- tetragonal Cu$_4$Y$_3$P$_4$O$_2$ (I4/mmm): DFT-r2SCAN formation energy relative to the convex hull 18 meV atom⁻¹, cohesive energy per atom 5.15 eV per atom, electronic DOS g(E$_F$) 0.17 per eV per atom, band-structure Sommerfeld coefficient γ$_{band}$ 5.1 mJ/(mol K²), calculated density 5.68 g/cm³
- trigonal Au$_2$GdKSb$_2$ (P$\bar{3}$m1): r²SCAN+rVV10 formation energy relative to the convex hull 0.0 meV atom⁻¹, cohesive energy per atom 3.84 eV per atom, electronic DOS g(E$_F$) 0.15 per eV per atom, band-structure Sommerfeld coefficient γ$_{band}$ 2.10 mJ/(mol K²), calculated density 8.32 g/cm³, SOC-corrected formation energy -0.776 eV per atom
- monoclinic CoSc$_4$Sb (C2/c): DFT-r2SCAN formation energy relative to the convex hull 54 meV atom⁻¹, cohesive energy per atom 4.39 eV per atom, electronic DOS g(E$_F$) 0.52 per eV per atom, band-structure Sommerfeld coefficient γ$_{band}$ 7.32 mJ/(mol K²), calculated density 4.58 g/cm³, SOC-corrected formation energy -0.497 eV per atom
- monoclinic Ir$_5$CoHf$_6$ (P2/m): DFT-r2SCAN formation energy relative to the convex hull 62 meV atom⁻¹, cohesive energy per atom 7.43 eV per atom, electronic DOS g(E$_F$) 0.53 per eV per atom, band-structure Sommerfeld coefficient γ$_{band}$ 15.0 mJ/(mol K²), calculated density 16.81 g/cm³, SOC-corrected formation energy -0.894 eV per atom
- orthorhombic Ta$_2$TiB$_4$ (Immm): r²SCAN, harmonic, at constant volume harmonic vibrational heat capacity at 298 K calculated with r2SCAN 117.6 J/(mol K)
- D022 Al$_3$Nb (I4/mmm): PBEsol+DMFT Sommerfeld coefficient 1.676 mJ/(mol K²)
- high-temperature cubic SnNi$_3$: PBEsol+DMFT Sommerfeld coefficient 8.848 mJ/(mol K²) [experiment: SnNi3 (P63/mmc): Sommerfeld coefficient 9 mJ/(mol K²) (from the heat capacity, on a polycrystal)]
- rhombohedral VAuS$_2$ (R$\bar{3}$m): PBEsol+DMFT Sommerfeld coefficient 6.160 mJ/(mol K²)
- trigonal Ti$_9$O$_2$N$_4$ (P$\bar{3}$c1): DFT-r2SCAN formation energy relative to the convex hull 42 meV atom⁻¹, cohesive energy per atom 6.31 eV per atom, electronic DOS g(E$_F$) 0.42 per eV per atom, band-structure Sommerfeld coefficient γ$_{band}$ 14.8 mJ/(mol K²), calculated density 5.17 g/cm³
- Ti$_{59}$Ta$_{33}$Ni$_8$ amorphous alloy: DFT-r2SCAN (remark: a learned potential made the glass; some cells are partly ordered) electronic DOS g(E$_F$) 1.1 per eV per atom, Sommerfeld parameter γ without mass enhancement 3.0 ×10⁻⁴ k_B/K per atom
- rhombohedral GaTi$_2$N (R$\bar{3}$m): PBEsol+DMFT Sommerfeld coefficient 5.052 mJ/(mol K²)
- hexagonal Ir$_2$HfBa$_3$O$_9$ (P6$_3$/mmc): DFT-r2SCAN vib. entropy (50 K) 32 J/(mol K), vib. entropy (100 K) 106 J/(mol K), vib. entropy (200 K) 248 J/(mol K), vib. entropy (298 K) 358 J/(mol K), vib. entropy (600 K) 591 J/(mol K), vib. entropy (1000 K) 776 J/(mol K)